Computed values

Ga2AlP2Sb in I-4m2 by PET-OMat-S (machine-learned potential) -> volume per atom 23.6 Å³ per atom
Sc2Ni in Fddd, nonmagnetic calculation by DFT (PBE) -> volume per atom 19.0 Å³ per atom
CuIn3 in Cmcm by r2SCAN meta-GGA -> volume per atom 22.3 Å³ per atom
hexagonal Na3Sb in P63/mmc, -1% (0001) biaxial strain by DFT (PBEsol) -> volume per atom 28.2 Å³ per atom [lab value: unstrained Na3Sb (P63/mmc): volume = 29.48 Å³/atom (diffraction)]
CsCuF4 in I4/mcm by r2SCAN+rVV10 -> volume per atom 18.6 Å³ per atom
ordered Ga0.5Al0.5As in P3m1 by GFN1-xTB (tight binding) -> volume per atom 22.8 Å³ per atom
ThUO2N2 in R-3m by r2SCAN+rVV10 -> volume per atom 13.3 Å³ per atom
Cs2HfF6 in Fm-3m by r2SCAN meta-GGA -> volume per atom 21.7 Å³ per atom [lab value: Cs2HfF6 (P-3m1): volume = 19.65 Å³/atom (diffraction)]